Computed values

Ta$_{2}$Co$_{6}$B in Fm$\bar{3}$m, ferromagnetically ordered
functional: MS-B86bl
E$_{form}$: -0.28 eV per atom

ErMgPd in P$\bar{6}$2m
functional: DFT (r2SCAN)
E$_{form}$: -0.71 eV per atom

LiAg$_{2}$AsSe$_{4}$ in I$\bar{4}$
functional: r2SCAN+rVV10
E$_{form}$: -0.32 eV per atom

Na2CeScCl8 in P2/m
functional: r2SCAN+U
E$_{form}$: -2.37 eV per atom

Sc$_{6}$ZrIn$_{3}$ in P2$_{1}$/m
functional: DFT (r2SCAN)
E$_{form}$: -0.34 eV per atom

Sr$_{3}$LaIn$_{2}$ in Pmc2$_{1}$
functional: DFT (r2SCAN)
E$_{form}$: -0.42 eV per atom

Tl$_{2}$MoI$_{2}$Cl$_{4}$ in C2/m
functional: r2SCAN+U+rVV10
E$_{form}$: -0.94 eV per atom

FePt$_{2}$Ni$_{8}$ in C2/m
functional: hybrid DFT (HSE06)
remark: doubtful: it includes the strain energy of another functional's geometry
E$_{form}$: -0.18 eV per atom

Ba3Co10O17 in R-3m
functional: DFT (r2SCAN)
E$_{form}$: -1.66 eV per atom

Ba$_{2}$Ga in I4/mmm
functional: r2SCAN+rVV10
E$_{form}$: -0.32 eV per atom

PdNbI$_{6}$ in C2/m
functional: r2SCAN+rVV10
E$_{form}$: -0.42 eV per atom

Y$_{6}$Al$_{5}$InO$_{18}$ in Cm
functional: DFT (PBEsol)
E$_{form}$: -3.22 eV per atom

Ti$_{3}$CuAl$_{2}$N in Fd$\bar{3}$m
functional: DFT (r2SCAN)
E$_{form}$: -0.92 eV per atom

In2CuMnS4 in Amm2
functional: DFT (LDA)
E$_{form}$: -0.49 eV per atom

Li$_{2}$CaNpF$_{8}$ in C2
functional: DFT (r2SCAN)
E$_{form}$: -3.81 eV per atom

Hf$_{2}$IrCu in P2$_{1}$/m
functional: DFT (r2SCAN)
E$_{form}$: -0.66 eV per atom

GdPd$_{5}$As in P4/mmm
functional: DFT (r2SCAN)
E$_{form}$: -0.69 eV per atom

ordered Al$_{2}$In$_{0.5}$Ga$_{0.5}$NAs$_{2}$ in Cm
functional: DFT (r2SCAN)
E$_{form}$: -0.40 eV per atom

La$_{5}$Ag$_{4}$Zn in P4/mmm
functional: DFT (r2SCAN)
E$_{form}$: -0.28 eV per atom

K$_{2}$PbO$_{3}$ in Cmc2$_{1}$
functional: DFT (r2SCAN)
E$_{form}$: -1.37 eV per atom

Cr$_{13}$Sn$_{3}$ in Pm$\bar{3}$m
functional: PET-OMat-S (machine-learned potential)
E$_{form}$: 0.24 eV per atom

CaAuGe in Pnma
functional: DFT (r2SCAN)
E$_{form}$: -0.79 eV per atom

Ba$_{6}$AuP$_{3}$ in P2$_{1}$/m
functional: r2SCAN+rVV10
E$_{form}$: -1.03 eV per atom

WSe$_{0.5}$S$_{1.5}$ in P6$_{3}$/mmc, disordered solid solution
functional: r2SCAN+rVV10
E$_{form}$: -0.84 eV per atom

DyAlGe in Cmcm
functional: DFT (r2SCAN)
E$_{form}$: -0.73 eV per atom

orthorhombic SiSe$_{2}$
functional: rev-vdW-DF2
E$_{form}$: -0.37 eV per atom
experiment: formation enthalpy -180 kJ/mol (298 K, thermochemical tables)

TlPdAuCl$_{6}$ in Cm
functional: r2SCAN+rVV10
E$_{form}$: -0.69 eV per atom

K5AuI3Br in Cm
functional: PET-OMAD-S (machine-learned potential)
E$_{form}$: -1.32 eV per atom

BaYF$_{5}$ in C2/c
functional: DFT (r2SCAN)
E$_{form}$: -4.25 eV per atom

ordered Mg$_{0.5}$Hg$_{0.25}$Zn$_{0.25}$Te in Pmm2
functional: mBEEF
E$_{form}$: -0.70 eV per atom

AgIn$_{5}$O$_{8}$ in F$\bar{4}$3m
functional: DFT (r2SCAN)
E$_{form}$: -1.56 eV per atom

Fe$_{2}$Al$_{3}$Si in Fd$\bar{3}$m
functional: DFT (r2SCAN)
E$_{form}$: -0.26 eV per atom